DFT results

LC-ωPBE run on BeTe in F-43m, on the r2SCAN structure finished: calculated energy band gap = 6.9 eV; vs measured: band gap 2.8 eV
TASK run on ScPd4Au in F-43m finished: calculated energy band gap = 0.0 eV
HSE06 hybrid DFT run on CsHgSb in R3m finished: calculated energy band gap = 0.0 eV
r2SCAN meta-GGA run on Sr2Pt3CuGa4 in P-4m2 finished: calculated energy band gap = 0.0 eV
HSE06 hybrid DFT run on B-Ta2O5 in C2/c finished: calculated energy band gap = 4.7 eV; vs measured: Ta2O5 (orthorhombic): band gap 4.1 eV
HISS run on Ni8Cd in I4/mmm (remark: doubtful: the cell isn't fully relaxed) finished: calculated energy band gap = 0.0 eV
HSE06 hybrid DFT run on Sr3Pd2O6 in C2/c finished: calculated energy band gap = 3.2 eV
HSE06 hybrid DFT run on Zn2GaO2N in P6_3mc finished: calculated energy band gap = 2.5 eV
HSE06 hybrid DFT run on ordered CdS0.2Se0.6Te0.2 in I4mm finished: calculated energy band gap = 0.0 eV
SCAN run on Bi7O5F11 in C2 finished: calculated energy band gap = 4.3 eV; vs measured: band gap 4.05 eV (UV-vis diffuse reflectance)
HSE06 hybrid DFT run on Ag2MgGeTe4 in I-42m finished: calculated energy band gap = 0.8 eV
HSE06 hybrid DFT run on CdSn2O2Cl2 in C2/m finished: calculated energy band gap = 2.9 eV
r2SCAN+rVV10 run on Ti2CoPd2Si4 in P-3m1, +1.6% uniaxial deformation along [11-20] finished: calculated energy band gap = 0.0 eV
MS-PBEl run on B1 YSb finished: calculated energy band gap = 0.0 eV
r2SCAN meta-GGA run on ordered Ba0.75Ca0.25Ga in C2/m finished: calculated energy band gap = 0.0 eV
DFT-LDA run on MnHgTe2 in R-3m, collinear uudd ordering finished: calculated energy band gap = 0.0 eV
r2SCAN meta-GGA run on Ti3V in Immm, spin polarization neglected finished: calculated energy band gap = 0.0 eV
HSE06 hybrid DFT run on CaScO(BO3) in Pnma finished: calculated energy band gap = 6.2 eV
HSE12s run on MnPd4Ag in P-1, constrained to the MnPd4Cu lattice finished: calculated energy band gap = 0.0 eV
HSE06 hybrid DFT run on Na3As-type Na3Sb finished: calculated energy band gap = 1.0 eV; vs measured: band gap 1.1 eV (α)
r2SCAN meta-GGA run on Y8BSe4S3 in R-3m finished: calculated energy band gap = 0.0 eV
HSE06 hybrid DFT run on C12H8N6 in P2_1/c finished: calculated energy band gap = 2.9 eV
vdW-DF2 run on ordered Sn0.6Si0.4 in R3m finished: calculated energy band gap = 0.0 eV
HSE06 hybrid DFT run on Cu4TiSe4 in I-42m finished: calculated energy band gap = 2.1 eV; vs measured: Cu4TiSe4 (cubic, sulvanite-related 2x2x2 superstructure, F-43c): band gap 1.15 eV (film, spectroscopic ellipsometry)